First-principles data

crystal  symmetry  case  lab value  method  electron effective mass [m_e]
tetragonal Bi2O2Se  I4/mmm  (001)-plane biaxial strain: +0.75%  unstrained Bi2O2Se (I4/mmm): electron mass 0.13 m_e (in the basal plane, Shubnikov-de Haas oscillations)  r2SCAN  0.18